{"formula": "Na5AgTe3", "sg": "I-4m2", "xc": "PBEsol", "formation energy [eV per atom]": -0.7}
{"formula": "Ba4Mn3O9", "sg": "P-6m2", "xc": "r2SCAN+U", "formation energy [eV per atom]": -2.5}
{"formula": "scheelite LiLuF4", "xc": "r2SCAN", "formation energy [eV per atom]": -4.0}
{"formula": "Ni2TaGa", "sg": "Fm-3m", "xc": "r2SCAN", "formation energy [eV per atom]": -0.4}
{"formula": "LiLaO2", "sg": "R-3m", "xc": "r2SCAN+U", "formation energy [eV per atom]": -3.0}
{"formula": "Ag2CO3", "sg": "C2/c", "xc": "PBE+D3", "formation energy [eV per atom]": -0.7, "observed": "Ag2CO3 (P21/m): formation enthalpy = -505.8 kJ/mol (powder, 298 K, standard thermochemical value)"}
{"formula": "WRuSi", "sg": "F-43m", "xc": "rev-vdW-DF2", "formation energy [eV per atom]": -0.1}
{"formula": "ZrTi2N3", "sg": "I4/mmm", "xc": "r2SCAN", "formation energy [eV per atom]": -1.9}
{"formula": "ordered Sr0.5Ca0.5Ga2", "sg": "P-6m2", "xc": "r2SCAN", "formation energy [eV per atom]": -0.6}
{"formula": "TlTaBr5Cl3", "sg": "P-1", "xc": "r2SCAN+rVV10", "formation energy [eV per atom]": -1.0}
{"formula": "CrFeP2", "sg": "P21/m", "xc": "r2SCAN", "formation energy [eV per atom]": -0.4}
{"formula": "ordered BSe0.5S0.5", "sg": "R3m", "xc": "r2SCAN+rVV10", "formation energy [eV per atom]": -0.3}
{"formula": "Cd2SCl2", "sg": "I-4m2", "xc": "r2SCAN+D4", "formation energy [eV per atom]": -1.1}
{"formula": "Cd3O(OH)4", "sg": "P-3m1", "xc": "r2SCAN+rVV10", "formation energy [eV per atom]": -1.2}
{"formula": "NBr3Cl2", "sg": "R3m", "xc": "r2SCAN+D3", "formation energy [eV per atom]": 0.3}
{"formula": "elpasolite Cs2NaScCl6", "xc": "r2SCAN+rVV10", "formation energy [eV per atom]": -2.5}
{"formula": "CsCl-type LuRh", "xc": "r2SCAN+rVV10", "formation energy [eV per atom]": -1.0}
{"formula": "RbNaNb2O6", "sg": "P4mm", "xc": "PBEsol", "formation energy [eV per atom]": -2.5}
{"formula": "MnNi2Be2", "sg": "I4mm", "xc": "r2SCAN+rVV10", "formation energy [eV per atom]": -0.3}
{"formula": "ScMoO4", "sg": "P-1", "xc": "r2SCAN+rVV10", "formation energy [eV per atom]": -2.9}
{"formula": "Ti2VCN2", "sg": "I4/mmm", "xc": "PET-OMat-S (machine-learned potential)", "formation energy [eV per atom]": -1.3}
{"formula": "SrSnSe2", "sg": "Cc", "xc": "optB86b-vdW", "formation energy [eV per atom]": -1.3}
{"formula": "La10Ru4I5", "sg": "Pm", "xc": "r2SCAN+rVV10", "formation energy [eV per atom]": -0.8}
{"formula": "(PH3S)(PH3Se)", "sg": "R3m", "xc": "r2SCAN+D4", "formation energy [eV per atom]": -0.1}